crystal; symmetry; system; theory; result; expt.
Ru2MnGe; Fm-3m; -; B3LYP; Mn spin moment 3.71 Bohr magnetons; ordered moment 3.8 μB (for Mn, neutron diffraction)
AlAu2Cu3; Cmmm, No. 65; -; r2SCAN; Fermi-level density of states 0.29 per eV per atom; -
sodium phosphite (Na2HPO3); P2_1/c, No. 14; CB electrons; r2SCAN + spin-orbit coupling; "peak relaxation-time-normalized power factor at 300 K 7.9 ×10¹⁰ W/(m K² s); peak relaxation-time-normalized power factor at 600 K 16 ×10¹⁰ W/(m K² s); peak relaxation-time-normalized power factor at 900 K 21 ×10¹⁰ W/(m K² s)"; -
Al11NO15; P1, No. 1; -; HSE06; atomic volume 9.2 A^3/atom; -
GaMg4Sn4; I4/mmm, No. 139; -; r2SCAN; "bare plasma frequency ωpl 6.33 eV; √⟨v_F²⟩ 8.82 ×10⁵ m/s; product of electrical resistivity ρ and carrier mean free path λ 11.6 ×10⁻¹⁶ Ω m²; minimum unscreened plasma frequency 5.97 eV; largest principal plasma frequency 6.51 eV; resistivity × MFP along the best axis 11.3 ×10⁻¹⁶ Ω m²"; -
ordered Hf0.5Zr0.5O2; P2_1, No. 4; F substituting for O, Wyckoff site 2a, (x, y, z) = (0.43, 0.14, 0.37), atomic chemical potentials minimizing the defect formation energy; r2SCAN with HSE06 band edges; "formation energy (charge +1, Fermi level at VBM) -4.28 eV; formation energy (charge 0, Fermi level at VBM) 0.66 eV; formation energy (charge -1, Fermi level at VBM) 6.08 eV"; -
C7H3AtN4; P2_1, No. 4; pressure: 1.5 GPa; HSE06+BSE; binding energy Eb of the lowest-energy direct exciton 0.680 eV; -
Ra2NpS6; P42/nmc; -; r2SCAN+rVV10; "calculated Eg (direct) 1.09 eV; calculated band-gap energy (incl. SOC) 0.78 eV"; -
MgO3Zn2; Cc, No. 9; 300 K; r2SCAN; "lattice thermal conductivity (kL) 26 W/(m K); isotopically pure lattice thermal conductivity 28 W/(m K); lattice thermal conductivity at a grain size of 100 nm 12 W/(m K); phonon thermal diffusivity Dph 9.6 mm²/s; CV per unit volume 2.72 MJ/(m³ K); heat-capacity-weighted anharmonic phonon linewidth as a percentage of frequency 0.96"; -
IrNa4O4; I4/m, No. 87; 300 K; r2SCAN; "lattice contribution to the thermal conductivity along a within one grain of size 100 nm 3.5 W/(m K); b-axis lattice thermal conductivity of a single 100 nm grain 3.5 W/(m K); c-axis lattice thermal conductivity of a single 100 nm grain 3.3 W/(m K)"; -
Mo3Ti5; Cmmm, No. 65; -; PBEsol; θD from the mean sound velocity 320.1 K; -
ordered W0.75Mo0.25SeS; P-6m2, No. 187; -; HSE06 + spin-orbit coupling; "ratio of a-axis electrical conductivity to relaxation time at 600 K without doping 0.00082 ×10¹⁸ per Ω m s; ratio of a-axis electrical conductivity to relaxation time at 900 K without doping 0.028 ×10¹⁸ per Ω m s"; -
NaV4O10; P-1; -; r2SCAN+U; "me* (5° from [110]) 7.0 m_0; me* (5° from [1−10]) 27 m_0"; -
FeGaNbRu; F-43m, No. 216; -; r2SCAN; "K/μ 1.73; longitudinal acoustic velocity 6.10 km s⁻¹; shear-wave speed cs 3.49 km s⁻¹; Debye sound velocity vD 3.88 km s⁻¹; Debye temp. 481 K; κL,min 1.3 W/(m K)"; -
Zr4Zn2O; C2/m; -; r2SCAN; "percent change in lattice parameter a per 1% change in volume 0.35; Δb/b (%) per 1% ΔV/V 0.30; Δc/c (%) per 1% ΔV/V 0.35"; -
NiPd5Al6; Immm; -; r2SCAN; "average Bader charge of Ni -1.51 e; average Bader charge of Pd -1.86 e; average Bader charge of Al 1.80 e"; -
DyIr2Si2; I4/mmm; -; r2SCAN; "ε2^inter(0.5 eV) 21; ε2^inter(0.75 eV) 23; ε2^inter(1 eV) 23; ε2^inter(1.25 eV) 27; ε2^inter(1.5 eV) 18; ε2^inter(2 eV) 15"; -
Nb15W; Cmmm, No. 65; -; r2SCAN; "bare plasma frequency ωpl 7.10 eV; √⟨v_F²⟩ 5.17 ×10⁵ m/s; product of electrical resistivity ρ and carrier mean free path λ 5.45 ×10⁻¹⁶ Ω m²; minimum unscreened plasma frequency 6.49 eV; largest principal plasma frequency 8.04 eV; resistivity × MFP along the best axis 4.28 ×10⁻¹⁶ Ω m²"; -
Bi2CuRhO6; P21/c; -; r2SCAN+U; net spin moment 0.00 μB per atom; -
Ca2SnSe4; Pbam; -; r2SCAN+rVV10; atomic volume 25.9 A^3/atom; -
CaI8Na6; Fm-3m, No. 225; -; r2SCAN+rVV10; "per-axis rms displacement of Na atoms from equilibrium at 298 K 0.177 Å; per-axis rms displacement of Ca atoms from equilibrium at 298 K 0.150 Å; per-axis rms displacement of I atoms from equilibrium at 298 K 0.152 Å"; -
AgLaSSe; R-3m, No. 166; -; r2SCAN; calculated smallest valence-to-conduction band gap at the same k-point 2.102 eV; -
Zr4AlC3; P63/mmc; -; r2SCAN; net spin moment 0.00 μB per atom; -
GdOPRh; P4/nmm, No. 129; -; r2SCAN; net spin moment 0.00 μB per atom; -